orthorhombic Cr2RuIr5 (space group Amm2) | r²SCAN | states at the Fermi level: 0.73 per eV per atom
rhombohedral Rb3K3PuBr8 (space group R-3m) | r2SCAN+U | electrons per atom (filled shells, Rb 4p): 6.0 | band centre from the valence band top (filled shells, Rb 4p): -13.27 eV | electrons per atom (filled shells, K 3p): 5.8 | band centre from the valence band top (filled shells, K 3p): -15.96 eV | electrons per atom (filled shells, Pu 6d): 1.0 | band centre from the valence band top (filled shells, Pu 6d): -5.28 eV
Cu2Al2TeSeS2 (space group P1) | PBEsol | calculated band gap: 1.09 eV
VSb2 on Si(111) | r²SCAN | interface energy: 0.93 J/m²
monoclinic Ba2CaGa2As4 (space group C2/m), temp. 300 K | r2SCAN+rVV10 | frequency below which heat is carried (50%): 42 cm-1 | frequency below which heat is carried (90%): 98 cm-1
triclinic Ag2S2O7 (silver pyrosulfate) (space group P-1) | r²SCAN | elastic constant (C45): -2.0 GPa | elastic constant (C46): 0.9 GPa | elastic constant (C56): 2.1 GPa
orthorhombic ordered Sr0.25Ca0.75O (space group Cmmm) | HSE06 | calculated least direct gap: 5.09 eV | calculated band gap with spin-orbit coupling: 5.04 eV
rhombohedral Rb3TlBi4Se8 (space group R-3m) | r2SCAN+rVV10 | volume: 31.2 Å³/atom
orthorhombic ordered LaGa2.5Al0.5 (space group Amm2) | r²SCAN | elastic constant (C11): 147 GPa | elastic constant (C12): 40.7 GPa | elastic constant (C13): 41.2 GPa | elastic constant (C22): 114 GPa | elastic constant (C23): 45.9 GPa | elastic constant (C33): 109 GPa
Zr2TaSe6 (space group C2/m) | r2SCAN+rVV10 | plasma frequency: 2.62 eV | rms Fermi velocity: 4.52 ×10⁵ m/s | resistivity times mean free path: 34.6 ×10⁻¹⁶ Ω m² | lowest plasma frequency: 0.99 eV | highest plasma frequency: 3.54 eV | resistivity times mean free path along best axis: 20.7 ×10⁻¹⁶ Ω m²
RhPtCu2Te8 (space group C2/m) | WC | density of states within about 0.4 eV of the Fermi level: 0.495 states/eV per atom | energy of mixing from PtCuTe4 and RhCuTe4 in the P2/m structure: 0.739 meV/atom
orthorhombic CaY2O4 (space group Cmcm), temp. 600 K | r²SCAN | median free path (heat carriers): 3.1 nm | median speed (heat carriers): 3.4 km/s | median lifetime (heat carriers): 0.97 ps
monoclinic RbLiCoBr4 (space group P2_1/m) | r2SCAN+U+rVV10 | largest spin moment within a sphere: 2.59 μB
monoclinic CaLaTiNbO6 (space group Cc) | r²SCAN | net magnetic moment: 0.00 μB/atom
tetragonal Ga2SiS (space group I-42d), temp. 600 K | r²SCAN | frequency below which heat is carried (50%): 46 cm-1 | frequency below which heat is carried (90%): 111 cm-1
L12 scandium trialuminide | r²SCAN | bulk modulus: 94 GPa; vs measured: bulk modulus 91.5 GPa (L12 ordered cubic, 298 K)